[r2SCAN+U] NiF3 (Fd-3m): volumetric mass density = 3.20 g/cc, DOS at E_F = 0.248 per eV per atom
[PET-OMat-S (machine-learned potential)] TiWN2 (P-6m2), lattice fixed to that of HfWN2: frequency of the lowest Γ-point optical mode (negative values denote imaginary frequencies) = 179.3 cm-1
[DD-r2SCANH with spin-orbit coupling] Ba2SeO5 (I4mm): calculated band gap = 5.5 eV
[SCAN] zinc-blende AlP (F-43m): volume per atom = 20 Å^3/atom
[PBEsol] beta-chromium orthophosphate (remark: not the ground state): hole eff. mass (directional harmonic avg.) = 2.188 m_0, largest local magnetic moment (spin contribution) = 2.795 μB [expt.: ordered moment 2.5 μB (β, CrVO4 type, for Cr, neutron diffraction)]
[SevenNet-0 (machine-learned potential)] cubic perovskite CaNbO3: polycrystalline shear modulus in the Voigt-Reuss-Hill approximation = 56.43 GPa, E_Hill = 153.2 GPa, stiffness matrix element C11 = 339.4 GPa, stiffness matrix element C12 = 98.19 GPa, stiffness matrix element C44 = 32.06 GPa, Poisson's ratio ν_H in the Hill approximation = 0.357
[r2SCAN+D4] TiNbS6 (Pm): volume per atom = 19 Å^3/atom
[GW (G₀W₀@LDA)] strontium tin oxide (R-3m), lattice fixed to that of SrTiO3: calculated band gap = 5.3 eV [expt.: unstrained SrSnO3 (Pnma): band gap 3.93 eV]
[r2SCAN] Sr2Fe2O5 (I4/mmm): net spin moment = 0.0 μB/atom
[PBE] YTi2Ge (Cmcm): volumetric mass density = 5.26 g/cc, energy above the convex hull of competing phases = -13 meV per atom, cohesive energy per atom = 5.17 eV/atom, DOS at E_F = 0.70 per eV per atom
[HSE06@PBE] rock-salt barium monosulfide: calculated band gap = 3.1 eV [expt.: band gap 3.81 eV (an indirect gap, at an unstated temperature)]
[PET-OMat-S (machine-learned potential)] boron nitride (Fmm2), neutral B vacancy, 24-atom cell, B-rich growth conditions (remark: doubtful: it includes the strain energy of another functional's geometry): formation energy E_f = 9.9 eV
[HSE06@PBE] diantimony trisulfide, isolated sheet, in-plane strain: +2.25%, biaxial: calculated lowest direct bandgap = 1.842 eV
[r2SCAN] Li3BaZn2 (P-3m1): formation energy = -0.1 eV/atom
[PBEsol] TiNbC2 (R-3m): formation energy = -0.8 eV/atom
[PBE] Ni2Mn3O8 (P-1): largest local moment = 2.32 μB, μ_0M = 0.46 T, energy of the lowest non-ferromagnetic order relative to the ferromagnetic state = -147 meV per magnetic atom
[r2SCAN] BaLaHg4 (P6/mmm): volume per atom = 29 Å^3/atom
[HSE06] argutite (germanium(IV) oxide), (001)-plane biaxial strain: -3.6%, cell clamped out of plane: calculated lowest direct bandgap = 4.539 eV [expt.: unstrained GeO2 (rutile, P42/mnm): band gap 4.68 eV]
[PBEsol] In2AlN2As (I-4m2): Debye characteristic temperature from elastic data = 290.4 K
[HSE06] Cs2NaTlF6 (Fm-3m): calculated E_g (direct) = 5.70 eV
[r2SCAN] Ba5SrO2(CO4)2 (C2): volumetric mass density = 5.76 g/cc, energy above the convex hull of competing phases = 60 meV per atom, cohesive energy per atom = 5.64 eV/atom
[GW (G₀W₀@r2SCAN)] Rb4Au3Br (Im-3m), start: r²SCAN: calculated band gap = 2.8 eV
[r2SCAN] Na2BaNb2O7 (I4/mmm): net spin moment = 0.0 μB/atom
[r2SCAN+U, from the elastic constants] lithium iron dioxide (P4/mmm): polycrystalline longitudinal sound velocity = 8.71 km/s, polycrystalline transverse sound velocity = 5.14 km/s, Θ_D (elastic) = 817 K [expt.: LiFeO2 (alloy, Fm-3m): Debye temperature 592 K (calorimetric, T³ term of low-temperature heat capacity)]